[HSE] Cd₂PbSeTe₂ (space group P3m1), pressure: 0.5 GPa: theoretical min. direct gap = 1.130 eV, hole effective mass mh* harmonically averaged over directions = 0.359 mₑ
[HSE] In₂S₂Te (space group Immm), keeping the Lu₂S₂Te lattice: theoretical min. direct gap = 0.528 eV
[HSE] lanthanum copper oxide LaCuO₃ (space group P2₁/c), (001) face, 12.5-Å-thick slab: theoretical min. direct gap = 2.735 eV
[AK13] pre-perovskite TiPbO₃ (space group I4/m): theoretical min. direct gap = 2.789 eV
[DD-PBE0] Ag₂SiSe₃ (space group Cc), pressure: 1.5 GPa: theoretical min. direct gap = 1.935 eV
[PBEsol+D3(BJ)+U] Zn₅CdS₄Se₂ (space group P3m1): theoretical min. direct gap = 1.820 eV
[r²SCANh] C₄H₅BrN₂O (space group P1̄), (001) in-plane biaxial strain of -3%: theoretical min. direct gap = 4.941 eV
[rSCAN] ordered Ge₀.₁₂₅Si₀.₈₇₅ (space group Amm2): theoretical min. direct gap = 0.851 eV
[HISS+SOC] Hg₃BeTe₃S (space group R3m): theoretical min. direct gap = 1.040 eV
[HISS] Mg2Zn2Se3Te (space group Cm), (010) surface, 4.2 Å film: theoretical min. direct gap = 3.982 eV
[HSE] scrutinyite-type SnO₂, uniaxial strain ∥ [001]: +2.4%: theoretical min. direct gap = 3.045 eV, median of the optical transition energies = 10.95 eV, E(ε) − E(0) = 4.976 meV atom⁻¹, uniaxial stress (tension positive) = 5.830 GPa; vs experimental value: SnO2 (Pbcn): band gap 3.74 eV (film, optical transmission)
[GGA-PBEsol] SrZnO2 (space group Pnma), (010) surface, 8.3 Å film: theoretical min. direct gap = 1.584 eV; vs experimental value: SrZnO2 (Pnma): band gap 3.95 eV (nanostructure, optical absorption edge)
[HISS+SOC] In2Al5Sb7 (space group I-4m2): theoretical min. direct gap = 1.545 eV
[TASK] wurtzite ZnSe (space group P63mc), -1.5% biaxial strain in the (10-10) plane: theoretical min. direct gap = 2.979 eV; vs experimental value: unstrained ZnSe (wurtzite, P63mc): band gap 2.8 eV
[HSE] cesium barium arsenide CsBaAs (space group P4/nmm): theoretical min. direct gap = 1.425 eV
[HSE] PbAg₂SiSe₂Te₂ (space group C2): theoretical min. direct gap = 1.630 eV